Computed values

Calculations on tetragonal BaMn2Sb2 in I4/mmm with revPBE+D3 (remark: D3 may have made this false) yield a μ_spin(Mn) of 3.68 μB. Experiment gives it an ordered moment of 3.83 μB (tetragonal ThCr2Si2-type, single crystal, for Mn, 6 K, single-crystal neutron diffraction).
Calculations on half-Heusler MnIrSn with r2SCAN meta-GGA yield a μ_spin(Mn) of 3.90 μB.